At the HSE06 hybrid DFT level, Ga2AlP3 [No. 36] shows a calculated lowest direct bandgap of 2.51 eV.
At the r2SCAN meta-GGA level, Ni6GaAl [No. 123] shows a formation enthalpy of -0.35 eV per atom.
At the r²SCAN+U level, AgUF6 [P42/mcm] shows a largest site-resolved magnetic moment of 0.89 Bohr magnetons, a saturation magnetisation μ_0M_s of 0.00 T and a ferromagnetic stabilization energy relative to the lowest competing magnetic order of -2.3 meV per magnetic atom.
According to r2SCAN meta-GGA, Ti2NbAs [No. 131] has a formation enthalpy of -0.48 eV per atom.
When Ba5Ge3 (P4/ncc) is measured, the volume is 37.54 Å³/atom (298 K, diffraction). At the r2SCAN meta-GGA level, Ba5Ge3 [No. 140] shows a volume of 38.1 Å³ per atom.
When MnPd (P4/mmm) is measured, the ordered moment is 4.4 μB (for Mn, neutron diffraction). At the GGA-PBE level, MnPd [No. 166] (remark: not the ground state) shows a density of states within about 0.2 eV of the Fermi energy of 0.716 states/eV per atom, an average electron speed at the Fermi level of 4.902 10⁵ m/s, a spin polarization around the Fermi energy of -54.25 % and a largest on-site spin moment of 3.779 Bohr magnetons.
According to PET-OMAD-S (machine-learned potential), NiSi2 [Fm-3m] (at 2 GPa) has a softest optical mode frequency at q = 0 (negative if unstable) of 322.0 cm⁻¹.
At the GGA-PBEsol level, TaVN2 [No. 187] shows an a-axis lattice constant of 2.838 Å, a lattice parameter c of 5.490 Å, a density of 11.27 g/cm3 and a mean nearest-neighbour distance of 2.113 Å.
According to r2SCAN meta-GGA, Y7Ni2B4C7 [No. 139] has a total magnetic moment per atom of 0.00 Bohr magnetons per atom.
According to r2SCAN meta-GGA, AcAlS3 [P63/mmc] has a volume of 20.9 Å³ per atom.
At the r2SCAN meta-GGA level, PdF2 [No. 229] shows a shear modulus G of 12.4 GPa and an elastic modulus (E) of 32 GPa.
Measurements on ZnSe (cubic, F-43m) at ambient pressure find a band gap of 2.8 eV. According to GW (G₀W₀@PBE), zinc-blende ZnSe (at 1.5 GPa) has a calculated electronic band gap of 2.23 eV.
At the GGA-PBE level, defect chalcopyrite HgGa2Te4 [I-4] shows an electron effective mass of 0.08 m₀.
At the r2SCAN meta-GGA level, Rb2NaVO4 [No. 82] shows a density of 3.55 g/cm3, an energy relative to competing phases of 46 meV/atom and an atomisation energy per atom of 4.66 eV per atom.
According to GGA-PBE, a (110)-oriented c-BAs surface (11.8 Å slab) (remark: doubtful: it includes the strain energy of another functional's geometry) has a specific surface energy of 1.48 J/m².
At the GGA-PBEsol level, Pt3Cu [Pm-3m] (on the lattice of Au3Cu) shows an electron-phonon coupling constant λ of 0.459 and an electron mean free path at 300 K of 7.015 nm.